DFT results

a-Co65Cr23Hf12 by r²SCAN (remark: a learned potential made the glass) => ρ 9.40 g/cc
B2 HfRu (space group Pm-3m) by r²SCAN => Fermi-level DOS projected onto Hf 5d orbitals (per eV per Hf atom) 0.17, Fermi-level DOS projected onto Ru 4d orbitals (per eV per Ru atom) 0.090
Sr2AuAl (space group #160), (11-20) surface plane, 9.0 Å thick layer by MS0 => electron work function 2.92 eV
ordered Cd0.5Zn0.5Se (space group #156), (11-20) surface plane, top layer CdZnSe2, then CdZnSe2 by r2SCAN+rVV10 => γ_surf 0.41 J m⁻²
Bi2MnFeO6 (space group #1) by r2SCAN+U => net magnetic moment μ 0.00 Bohr magnetons per atom
Cu2HgSnSe2S2 (space group #5), hole-type charge carriers by r2SCAN+SOC (remark: The undoped crystal's own electrons and holes change the coefficient by 10 μV/K or more up to 10¹⁹ per cm³ at 300 K, up to 10²⁰ at 600 K and up to 10²⁰ at 900 K, and the second set's often at heavier doping and lower temperature too. Those values, of which some even have their sign reversed, hang on the gap, and on giving electrons and holes the same relaxation time. r2SCAN can close a real gap. HSE06 gives these bands a gap of 0.49 eV) => S (600 K, doping 1e+18 cm⁻³) -35 μV/K, S (600 K, doping 1e+19 cm⁻³) 11 μV/K, S (600 K, doping 1e+20 cm⁻³) 216 μV/K, S (600 K, doping 1e+21 cm⁻³) 119 μV/K
Sr3Ta2TiO9 (space group P-3m1), neutral Sr vacancy (site 2 of 2), 30-atom cell, from the pure elements by r²SCAN => ΔE_f 2.35 eV
Bi4O7 (space group #2), conduction electrons by r2SCAN+SOC => S (600 K, doping 1e+18 cm⁻³) -622 μV/K, S (600 K, doping 1e+19 cm⁻³) -424 μV/K, S (600 K, doping 1e+20 cm⁻³) -230 μV/K, S (600 K, doping 1e+21 cm⁻³) -67 μV/K
Ba5(BO3)3F (space group #62) by r²SCAN => V_zz(F) -0.77 ×10²¹ V/m², EFG asymmetry (F) 0.94
CuAlOSe (space group P4/nmm), holes by r2SCAN+SOC (remark: The undoped crystal's own electrons and holes change the coefficient by 10 μV/K or more up to 10²¹ per cm³ at 300 K, up to 10²¹ at 600 K and up to 10²¹ at 900 K, and the second set's often at heavier doping and lower temperature too. Those values hang on the overlap, and on giving electrons and holes the same relaxation time. r2SCAN can close a real gap. HSE06 gives these bands no gap) => (S²σ/τ)_max at T = 300 K 14 ×10¹⁰ W/(m K² s), (S²σ/τ)_max at T = 600 K 32 ×10¹⁰ W/(m K² s), (S²σ/τ)_max at T = 900 K 39 ×10¹⁰ W/(m K² s)
HgI3 (space group #5) by r2SCAN+rVV10 => E above hull 8 meV/atom, cohesive energy per atom 1.52 eV per atom, mass density 5.97 g/cc, formation energy per atom including spin-orbit coupling -0.241 eV per atom
C2/c Y2SiO5(10-1) on R-3m CuRhO2(10-14) by r2SCAN+rVV10 with HSE06 band edges => valence band offset E_v(Y2SiO5) − E_v(CuRhO2) -2.19 eV, conduction band offset E_c(Y2SiO5) − E_c(CuRhO2) 2.08 eV
Ni(001) on WO3(−101) (monoclinic tungsten trioxide structure) by r2SCAN+rVV10 (remark: this method failed a lab check: a work of adhesion's change between two substrates) => reversible work per unit area to separate the interface into two free surfaces 1.07 J m⁻², W_adh (upper limit 2 × metal surface energy) 1.07 J m⁻², Young's contact angle 129 degrees
SrC2 (space group #136) by r2SCAN+rVV10 => average volume per atom 20.3 Å³/atom [lab value: SrC2 (I4/mmm): volume 19.09 Å³/atom (diffraction)]
GaAlTe3 (space group #9), hole-type charge carriers by HSE06+SOC => S (900 K, doping 1e+18 cm⁻³) 615 μV/K, S (900 K, doping 1e+19 cm⁻³) 420 μV/K, S (900 K, doping 1e+20 cm⁻³) 237 μV/K, S (900 K, doping 1e+21 cm⁻³) 96 μV/K
TiMo5 (space group #12) by r²SCAN => bare conduction-electron plasma energy E_p 6.22 eV, minimum Drude plasma frequency over polarization directions 6.06 eV, energy of the lowest-lying plasmon 11.13 eV, LSPR quality factor −ε′/ε″ (λ = 633 nm) 0.04, solar absorptivity of the opaque material 33 %, light transmittance τ_v of a 10 nm layer 14 %
K2C5O9N8 (space group P-1) by r²SCAN => calculated band gap 2.72 eV
K3Sc2UTe6 (space group #12) by r2SCAN+rVV10 => Sc–Te nearest-neighbor distance 2.97 angstrom, U–Te nearest-neighbor distance 3.14 angstrom, K–Te nearest-neighbor distance 3.39 angstrom
two-layer pseudowollastonite (CaSiO3) by r²SCAN => ε_∞ 2.72, lattice contribution to the permittivity ε_latt 6.43, RI 1.65, n_max − n_min 0.040, sub-bandgap reflectance 0.060, electronic part of the polarisability (α_el) 5.73 Å³ per formula unit [lab value: refractive index 1.611 (pseudowollastonite, at 589 nm); CaSiO3 (wollastonite, P-1): size of the birefringence 0.014 (single crystal, at 589 nm)]
SmCoSi2 (space group #63) by r²SCAN => real part of the dielectric function at 633 nm 2.7, optical dielectric constant (imaginary part, 633 nm) 11
Ba2IrPdN (space group #123) by r2SCAN+rVV10 (remark: metallic, and in good metals electrons carry most of the heat) => K/μ 2.26, longitudinal acoustic velocity 3.82 km s⁻¹, transverse elastic wave velocity v_t 2.02 km s⁻¹, mean sound speed 2.26 km s⁻¹, θ_D 232 K, κ_L,min 0.52 W/m-K
NdMnPO (space group #129) by r²SCAN => splitting between the top valence band and the next same-spin band 0.00 eV
ordered Ba3RhI0.5Br1.5 (space group #12) by r2SCAN+rVV10 => resistivity × MFP, worst axis 297 ×10⁻¹⁶ Ω m²
K3La3S3Te2Se (space group Cm) by r²SCAN => reciprocal of the direction-averaged inverse hole effective mass 0.780 m_e, frequency of the highest optical mode at Γ in the computed cell 213.7 cm^-1, mixing energy relative to KLaSSe and KLaSTe in the R3m structure 4.065 meV/atom